{"compound": "orthorhombic Ba3 Cr1 N3", "space_group": "Cmcm", "method": "HSE", "theoretical bandgap energy [eV]": 0.00}
{"compound": "rhombohedral Bi1 Cl6 Cs1 Cu2", "space_group": "R3̄", "method": "DD-RSH-CAM", "theoretical bandgap energy [eV]": 5.52}
{"compound": "orthorhombic In1 S3 Sc1", "space_group": "Cmc2₁", "method": "G0W0 with spin-orbit coupling", "theoretical bandgap energy [eV]": 3.17}
{"compound": "monoclinic Bi14 O24 S1", "space_group": "Cm", "method": "HSE", "theoretical bandgap energy [eV]": 3.89}
{"compound": "Li6B4O9", "space_group": "P21/c", "method": "HSE", "theoretical bandgap energy [eV]": 6.87}
{"compound": "bct Sn", "space_group": "I4/mmm", "method": "r²SCAN", "theoretical bandgap energy [eV]": 0.00, "experimental value": "Sn (α): band gap 0.0 eV (0 K, direct)"}
{"compound": "hexagonal Cu5 Sn1 U1", "space_group": "P6₃/mmc", "method": "r²SCAN", "theoretical bandgap energy [eV]": 0.00}
{"compound": "SnSi2O6", "space_group": "C222", "system": "-2.4% biaxial strain in the (001) plane", "method": "HSE06@PBE", "theoretical bandgap energy [eV]": 5.13}
{"compound": "trigonal ordered W₀.₅Mo₀.₅O₃", "space_group": "P3m1", "system": "67% unlike-species pairs, P3m1 ordering", "method": "DD-RSH-CAM", "theoretical bandgap energy [eV]": 3.98}
{"compound": "tetragonal B4 Fe3 Mn1 Pd1", "space_group": "P4₂mc", "method": "r²SCAN", "theoretical bandgap energy [eV]": 0.00}
{"compound": "orthorhombic As4 B4 Ga1 Sb1", "space_group": "Imm2", "method": "HISS", "theoretical bandgap energy [eV]": 0.98}
{"compound": "tetragonal ordered Mg₀.₅Zn₀.₅O", "space_group": "P4̄m2", "system": "under biaxial strain of -1% in the (001) plane", "method": "r²SCAN", "theoretical bandgap energy [eV]": 2.22, "experimental value": "Mg0.5Zn0.5O (alloy): band gap 4.5 eV (film)"}
{"compound": "tetragonal Ag1 Cu1 Ga4 Ni6", "space_group": "I4/mmm", "system": "under biaxial strain of +1% in the (100) plane", "method": "HSE", "theoretical bandgap energy [eV]": 0.00}
{"compound": "monoclinic Ni8 Rh2 Zn1", "space_group": "C2/m", "method": "HSE", "theoretical bandgap energy [eV]": 0.00}
{"compound": "A15 Nb3Ge", "space_group": "Pm-3n", "system": "+1.5% uniaxial strain along [110], other dimensions held", "method": "HSE", "theoretical bandgap energy [eV]": 0.00, "experimental value": "unstrained Nb3Ge (A15, Pm-3n): band gap 0 eV (a metal, no gap)"}
{"compound": "MnSe5F", "space_group": "P1", "method": "HSE", "theoretical bandgap energy [eV]": 0.00}
{"compound": "NiTi3S6", "space_group": "P-31c", "method": "HSE", "theoretical bandgap energy [eV]": 0.00, "experimental value": "Ni0.3333TiS2 (alloy): band gap 0 eV (a metal, no gap)"}
{"compound": "hexagonal N4 Sc2 W1", "space_group": "P6̄m2", "method": "r²SCAN", "theoretical bandgap energy [eV]": 0.00}
{"compound": "trigonal Br3 I4 Nb3 Se1", "space_group": "P3m1", "method": "HSE", "theoretical bandgap energy [eV]": 1.49}
{"compound": "LiNd5Se8", "space_group": "I-4", "method": "HSE", "remark": "4f levels left out", "theoretical bandgap energy [eV]": 2.23}
{"compound": "monoclinic Cl3 Ge1 Tl1", "space_group": "Pc", "method": "HSE", "theoretical bandgap energy [eV]": 3.75}
{"compound": "hexagonal Bi1 K2 Na1", "space_group": "P6₃/mmc", "method": "r²SCAN", "theoretical bandgap energy [eV]": 0.39}
{"compound": "KCo2SbCl8", "space_group": "R-3", "method": "HSE", "theoretical bandgap energy [eV]": 3.78}
{"compound": "orthorhombic Nb2 Pd3 Pt1", "space_group": "Pmm2", "method": "BLYP", "theoretical bandgap energy [eV]": 0.00}
{"compound": "C16H22O14P4Pr2", "space_group": "P-1", "method": "HSE", "remark": "4f levels left out", "theoretical bandgap energy [eV]": 4.70}
{"compound": "tetragonal CsPb₂Br₅", "method": "HSE", "theoretical bandgap energy [eV]": 3.95, "experimental value": "optical gap 3.26 eV (tetragonal, powder, UV-visible absorption spectroscopy)"}
{"compound": "red ZnP₂", "system": "-2.25% uniaxial deformation along [001], cell otherwise fixed", "method": "HSE", "theoretical bandgap energy [eV]": 2.10, "experimental value": "ZnP2 (P43212): band gap 2.22 eV (roughly, an indirect gap, at 4.2 K, by optical absorption, on a single crystal)"}
{"compound": "cubic Pt1 Si1", "space_group": "Pm3̄m", "method": "LAK", "theoretical bandgap energy [eV]": 0.00, "experimental value": "Pt1 Si1 (B31, Pnma): band gap 0 eV (a metal, no gap)"}
{"compound": "Sc3Hf3NbN8", "space_group": "R-3m", "method": "HSE", "theoretical bandgap energy [eV]": 0.00}
{"compound": "monoclinic Cl5 Pb2 Rb1", "space_group": "P2₁/c", "method": "rev-vdW-DF2", "theoretical bandgap energy [eV]": 3.55, "experimental value": "band gap 4.83 eV (monoclinic)"}
{"compound": "CaGe(BO3)2", "space_group": "R-3", "method": "r²SCAN", "theoretical bandgap energy [eV]": 5.50}
{"compound": "monoclinic H2 O7 P2 Zn1", "space_group": "C2/c", "method": "HSE", "theoretical bandgap energy [eV]": 7.29}